DFT results

Task: estimate the DFT-HSE06 result for Cu2HgSiSeS3 (Cm).
Answer: volume 20.3 Å³ per atom

When MnS2 (Pa-3) is measured, the volume is 18.76 Å³/atom (diffraction).
Q: What does PBE+D3 give for pyrite-type manganese disulfide?
A: The volume is 13.6 Å³ per atom.

Task: estimate the DFT-r2SCAN result for Ca₂Rh₄PdAs₃ (P4̄m2, No. 115).
Answer: volume 17.8 Å³ per atom

Task: estimate the DFT-r2SCAN result for V₄Mn (I4/m, No. 87).
Answer: volume 12.6 Å³ per atom

Q: What does DFT-r2SCAN give for Ag2BiSbSe4 (P2/m)?
A: The volume is 24.4 Å³ per atom.

Q: What does DFT-r2SCAN give for KPdTl (P2₁/m, No. 11)?
A: The volume is 29.5 Å³ per atom.

Q: What does SevenNet-0 (machine-learned potential) give for Mn₂Rh₃Ge (P3̄m1, No. 164) (P = 6 GPa)?
A: The volume is 13.6 Å³ per atom.

Q: What does r²SCAN+rVV10 give for Sc₄CI₂Br₃ (C2/m, No. 12)?
A: The volume is 24.3 Å³ per atom.

As measured, KInS2 (C2/c) has a volume of 27.91 Å³/atom (diffraction).
Task: estimate the DFT-r2SCAN result for KInS2 (C2/c).
Answer: volume 28.4 Å³ per atom

Task: estimate the r²SCAN+D3(BJ)-ATM result for C₃H₉BrSn (P2₁/m, No. 11).
Answer: volume 12.3 Å³ per atom

Q: What does HSEsol give for Ca8Y7Bi8AlSe32 (Cm)?
A: The volume is 27.8 Å³ per atom.

Q: What does DFT-r2SCAN give for RuSbTe (P2₁, No. 4)?
A: The volume is 22.4 Å³ per atom.

Q: What does r²SCAN+rVV10 give for Y₃In₃ZrTe₈ (R3̄m, No. 166)?
A: The volume is 33.9 Å³ per atom.

Task: estimate the DFT-PBEsol result for BaSr₃Au₂O₄I₂ (Cm, No. 8).
Answer: volume 25.0 Å³ per atom

Q: What does DFT-r2SCAN give for Y₃Sc₇Ir₄ (C2/m, No. 12)?
A: The volume is 22.2 Å³ per atom.

Task: estimate the DFT-r2SCAN result for a random alloy of Ge₀.₇₅Pt₀.₂₅O₂ (P4₂/mnm, No. 136).
Answer: volume 9.7 Å³ per atom